Formula & Symmetry & Case & measured & Functional & Remark & Result \\
\hline
PbSiC$_2$ & #33 & (100) facet & - & r2SCAN & - & surface energy 0.9 J/m2 \\
MgFeTeO$_6$ & #149 & - & - & r2SCAN+U & - & hole eff. mass (ab plane) 8.0 m0; c-axis hole effective mass 14 m0 \\
Cd$_2$Au$_2$AsSb & #156 & - & - & MACE-MPA-0 (machine-learned potential) & - & elastic tensor component C$_{44}$ 13.65 GPa; Poisson's ratio (Hill) 0.449 \\
ErAgTe$_2$ & #113 & (102) facet & - & r2SCAN+rVV10 & - & surface energy 0.6 J/m2 \\
Hf$_3$Pt$_5$ & #55 & - & - & HSE06 & doubtful: the average over energy may be far from the value at the Fermi level itself, and can even change the other way & density of states within about 0.4 eV of the Fermi energy 0.358 states/eV per atom \\
NaSbO$_3$/SrTiO$_3$ heterostructure, (001) orientation, at the in-plane lattice constant of SrTiO$_3$ & - & - & - & a dielectric-dependent hybrid with spin–orbit coupling & - & hole barrier from the first layer into the second layer -1.08 eV; theoretical E$_g$(first layer) 3.31 eV; theoretical E$_g$(second layer) 3.45 eV \\
Zn$_2$WO$_4$ & #15 & Zn vacancy (V$_\text{Zn}$) & - & r2SCAN with HSE06 band edges & - & number of unpaired electrons in the 0 charge state 0.00; number of unpaired electrons in the -1 charge state 1; number of unpaired electrons in the -2 charge state 0.00 \\
LaBiTe & #129 & - & - & r2SCAN+rVV10 & - & magnetization M 0.0 Bohr magnetons per atom \\
PdMn$_7$ & #225 & -3% biaxial strain parallel to (001) & - & LDA & - & theoretical band gap 0.0 eV \\
Mn20Si12C & P2/m & - & - & r2SCAN & - & Bader volume averaged over Mn sites 11.0 Å^3; Bader volume averaged over Si sites 14.4 Å^3; Bader volume averaged over C sites 9.7 Å^3 \\
Lu$_2$Ti$_2$O$_7$ & #12 & - & - & GW (G0W0@r2SCAN) & - & theoretical E$_g$ (direct) 6.27 eV; quasi-particle pole strength at the valence band top 0.76; QP renormalization factor Z$_{CBM}$ 0.75; theoretical E$_g$^SOC 6.16 eV; theoretical minimum direct band gap with spin-orbit coupling 6.18 eV \\
Li2CdGeSe2Te2 & Fmm2 & - & - & PET-OMat-S+D3(BJ) (machine-learned potential) & - & lowest zone-center optical phonon frequency (negative if imaginary) 36.51 cm-1 \\
LiInF$_4$ & #60 & - & - & r2SCAN & - & EFG tensor eigenvalue V$_{zz}$ for Li -0.06 ×10²¹ V/m²; Li quadrupolar asymmetry parameter η$_Q$ 0.71; Li quadrupolar coupling magnitude 0.058 MHz; frequency of the uppermost Li NQR line 0.031 MHz; EFG tensor eigenvalue V$_{zz}$ for In 5.94 ×10²¹ V/m²; In quadrupolar asymmetry parameter η$_Q$ 0.63 \\
MgCoTeO6 & P312 & - & - & r2SCAN+U & - & E$_{form}$ -1.5 eV/atom \\
C$_5$H$_{10}$F$_2$N$_2$ & #15 & - & - & r2SCAN+rVV10 shifted to the HSE06 gap & - & n(0) 1.55; clamped-ion dielectric permittivity ε(∞) 2.40; RI at 589 nm 1.56; birefringence Δn at long wavelengths 0.035; double refraction for 589 nm light 0.036; ν$_d$ 74 \\
AuSeBr & #62 & - & - & r2SCAN+rVV10 & - & E$_{form}$ -0.2 eV/atom \\
InV(PO$_4$)$_2$ & #12 & - & - & r2SCAN+U & - & V quadrupolar coupling magnitude 10.4 MHz; frequency of the uppermost V NQR line 2.20 MHz; EFG tensor eigenvalue V$_{zz}$ for P -1.39 ×10²¹ V/m²; P quadrupolar asymmetry parameter η$_Q$ 0.64 \\
double perovskite La$_2$MgTiO$_6$ & - & - & - & BLYP & - & theoretical E$_g$ (direct) 3.15 eV \\
CuMnSbS$_4$ & #74 & at a temperature of 300 K & - & r2SCAN & metallic, and in good metals electrons carry most of the heat; the lattice part leaves out scattering by electrons, so may be too high & κ$_L$ along a 3.7 W/(m K); LTC along the b-axis 4.3 W/(m K); lattice thermal conductivity along the c axis 3.6 W/(m K) \\
Ba3SiO5 & Pa-3 & - & Ba3SiO5 (I4/mcm): volume = 16.62 Å³/atom (diffraction) & r2SCAN0 & - & volume 17 Å³/atom \\
Cs$_2$SnAsH & #11 & - & - & r2SCAN+rVV10 & - & electron m* (∥ b) 0.13 m0; effective mass m$_n$* for electrons 11° away from the c axis 0.58 m0; m$_e$* (11° from a*) 0.92 m0 \\
melt-quenched amorphous Zr-Ti-Fe-Ni (21 at.% Ti, 18 at.% Fe and 7 at.% Ni, balance Zr) & - & - & - & r2SCAN & a learned potential made the glass & specific mass 6.48 g/cm3 \\
Ti2Ta2N3 & Fmmm & - & - & PBEsol & - & volume 11 Å³/atom \\
Sc$_4$InAl$_2$N$_7$ & #166 & - & - & r2SCAN & - & theoretical direct band gap 1.977 eV \\